Simulation summary

Task: estimate the PBEsol result for LiYRhAs in F-43m (on the lattice of LiYRhSb).
Answer: lowest zone-center optical phonon frequency (negative if imaginary) 84.74 cm-1

Q: What does r²SCAN give for Ca3Cd2Ga in P-3m1?
A: The average Ca Bader charge is 1.31 e, the average Cd Bader charge is -1.19 e and the average Ga Bader charge is -1.55 e.

Task: estimate the LDA result for Mo2Cr3Fe in R-3m.
Answer: electronic DOS in a window of about ±0.2 eV centered on the Fermi energy 1.423 states/eV per atom

Task: estimate the LDA result for InZr3 in I4/mmm.
Answer: mean atomic volume 21.1 Å^3/atom
In the lab, InZr3 (Pm-3m) shows a volume of 22.18 Å³/atom (diffraction).